Experimental results

[lab-measured] YbSiPt2 (Pnma, Z = 4, 298 K, diffraction): cell volume = 268.8 Å³
[lab-measured] RbTeAu (Pmma, Z = 2, diffraction): cell volume = 217.2 Å³
[lab-measured] Be2Ti (Cu2Mg type (C15), Fd-3m, 24 atoms per cell): cell volume = 268.1 Å³
[lab-measured] ErNi4As2 (P42/mnm, Z = 2, diffraction): cell volume = 195.7 Å³
[lab-measured] MnV2O4 (cubic spinel, Fd-3m, Z = 8, 298 K): cell volume = 618.9 Å³
[lab-measured] W (bcc, Im-3m, 2 atoms per cell, 298 K, recovered after high-pressure laser heating, powder XRD): cell volume = 31.64 Å³
[lab-measured] EuIn2As2 (P63/mmc, Z = 2, single crystal, single-crystal X-ray diffraction): cell volume = 274.2 Å³
[lab-measured] Ni (A1, Fm-3m, 4 atoms per cell, 293.15 K, Kossel technique): cell volume = 43.74 Å³
[lab-measured] Na4Zr2Si3O12 (R3c, hexagonal axes, Z = 6, diffraction): cell volume = 1623 Å³
[lab-measured] Mg(SbO2)2 (P42/mbc, 28 atoms per cell, 300 K, X-ray powder diffraction): cell volume = 423.8 Å³
[lab-measured] CaVSi4H8O15 (Pnma, Z = 4, diffraction): cell volume = 1281 Å³
[lab-measured] ThTe (CsCl type, Pm-3m, 2 atoms per cell, X-ray diffraction): cell volume = 56.05 Å³
[lab-measured] NaMo2P3O13 (P21/c, 76 atoms per cell, diffraction): cell volume = 986.3 Å³
[lab-measured] C3H5O4N4Cl (P21/c, Z = 4, 150 K, diffraction): cell volume = 747.5 Å³
[lab-measured] CuGaCl4 (P-42c, Z = 2): cell volume = 299 Å³
[lab-measured] MnF2 (rutile, P42/mnm, 6 atoms per cell, powder, 627 K, X-ray diffraction): cell volume = 79.26 Å³